Computed values

Within r2SCAN meta-GGA, Hg6Si2O7 (space group C2/m, #12) is found to have a density of states effective mass for electrons of 1.3 m₀, an effective density of states in the conduction band at 300 K of 3.9e+19 cm⁻³, an energy separation to the next conduction band of 0.81 eV, a hole effective mass of 0.89 m₀, a hole DOS effective mass of 2.7 m₀ and an effective density of states in the valence band at 300 K of 1.1e+20 cm⁻³. Cd3Be3Se2Te4 (space group Cm, #8) was studied in optPBE-vdW (remark: doubtful: it includes the strain energy of another functional's geometry), where its heat of formation equals -0.45 eV per atom. Within HSE06 hybrid DFT, a (11-20)-oriented CoAu3Al6 surface (space group P3m1, #156) (4.2 Å film) is found to have a calculated energy band gap of 0.00 eV. Within HSE06 hybrid DFT, B2 NiMn (space group Pm-3m, #221) (+1% uniaxial strain along [001]) is found to have a V/N of 13.0 Å³ per atom. Experiment gives unstrained NiMn (Pm-3m) a volume of 13.23 Å³/atom (diffraction). Within r2SCAN meta-GGA, Na2Cu2PaSe4 (space group C2/m, #12) is found to have an E_above_hull of 32 meV/atom, an energy of cohesion of 4.05 eV per atom, a volumetric mass density of 5.82 g/cm3 and a formation energy with SOC of -1.111 eV per atom. Within r2SCAN meta-GGA, SrPtAuSb2 (space group P21/m, #11) is found to have an antimony 5p occupation number per atom of 3.7 and a mean energy of the filled antimony 5p states measured from the Fermi level of -3.59 eV. YNi2B6 (space group Immm, #71) was studied in r2SCAN meta-GGA, where its V/N equals 9.0 Å³ per atom. Cd_Sb in CdSbS2Cl (space group Pnma, #62) (in the growth that favours it most) was studied in r2SCAN with HSE06 band edges (remark: further charges may be stable), where its formation energy E_f of the defect with charge -1 for a Fermi level at the top of the valence band equals 1.75 eV. Within r2SCAN meta-GGA, Pa2ZnSi3 (space group P-6m2, #187) is found to have a density of electronic states at εF of 1.00 per eV per atom. Within r2SCAN+SOC, a (100)-oriented LaAu2ZnAl surface (space group I-4m2, #119) (8.4 Å film) is found to have a work function Φ of 3.73 eV. a (100)-oriented triclinic distrontium divanadate surface (outermost layer 2 O, subsurface O, from the bulk band edges) was studied in HSE06 hybrid DFT, where its surface electron affinity χ equals 3.54 eV. Within r2SCAN meta-GGA, MgHfRh2 (space group P4/mmm, #123) is found to have an electric field gradient asymmetry η at the rhodium nucleus of 0.00. Within r2SCAN meta-GGA, Ga2PAs (space group P3m1, #156) (+2.25% shear strain between [11-20] and [1-100]) is found to have a lowest zone-centre optic mode frequency (negative when imaginary) of 42.80 cm-1. La2RhB10 (space group Pbam, #55) was studied in r2SCAN meta-GGA, where its elastic shear modulus equals 148 GPa, its elastic modulus (E) equals 352 GPa, its lateral contraction ratio ν equals 0.19, its volumetric mass density equals 5.76 g/cm3, its inverse volume compressibility equals 190 GPa and its universal anisotropy equals 0.31. Hg2CuTi-type Mn2CoGe (-1.5% biaxial strain in the (001) plane) was studied in DFT (PBEsol), where its V/N equals 11.2 Å³ per atom. Cu3PS4 (space group Pmn21) was studied in rev-vdW-DF2, where its V/N equals 17.4 Å³ per atom. As measured, it has a volume of 17.52 Å³/atom (diffraction). SrH2PbO2BrCl (space group Cm) was studied in LAK (remark: doubtful: it includes the strain energy of another functional's geometry), where its formation energy referenced to the Cm phases of SrH2PbO2Br2 and SrH2PbO2Cl2 equals 3.823 meV/atom. Ho2SiO5 (space group P21/c) (at 600 K) was studied in r2SCAN meta-GGA, where its median mean free path (MFP) of heat-conducting phonons equals 6.3 nm, its median group velocity vg of the heat carriers equals 2.6 km s⁻¹ and its median relaxation time τ of the heat carriers equals 2.6 ps. Interstitial H in monoclinic LaTaO4 (space group P21/c) (in the growth that favours it most) was studied in r2SCAN with HSE06 band edges, where its defect formation energy E^f for a mid-gap Fermi level equals 0.05 eV. Within r2SCAN+rVV10, Cs3KAg2H6 (space group P-3m1, #164) is found to have an electric field gradient Vzz at H of 0.65 ×10²¹ V/m², an electric field gradient asymmetry η at the hydrogen nucleus of 0.16, a magnitude of e²qQ/h at the H site of 0.045 MHz and a highest zero-field quadrupole resonance frequency of the H nuclei of 0.036 MHz. Within r2SCAN meta-GGA, Mg2ScCr3Se8 (space group R-3m, #166) is found to have an elastic stiffness constant C11 of 111 GPa, an elastic stiffness constant C12 of 48.2 GPa, an elastic stiffness constant C13 of 45.1 GPa, an elastic stiffness constant C33 of 114 GPa, an elastic stiffness constant C44 of 22.1 GPa and an elastic stiffness constant C14 of 8.9 GPa. Within HSE06 hybrid DFT, LiCuGa2Se2S2 (space group C2, #5) (-1.2% biaxial strain in the (010) plane) is found to have a lowest zone-centre optic mode frequency (negative when imaginary) of 74.93 cm-1. Within r2SCAN+rVV10, monoclinic silver orthovanadate is found to have a net magnetization of 0.00 μB/atom. F_Te in LaGaTe2 (space group P21/m, #11) (site 2e at 0.7 0.25 0.42) was studied in r2SCAN+rVV10 with HSE06 band edges (remark: further charges may be stable), where its FWHM at 300 K of the luminescence from hole capture by a centre of charge -1 equals 0.24 eV.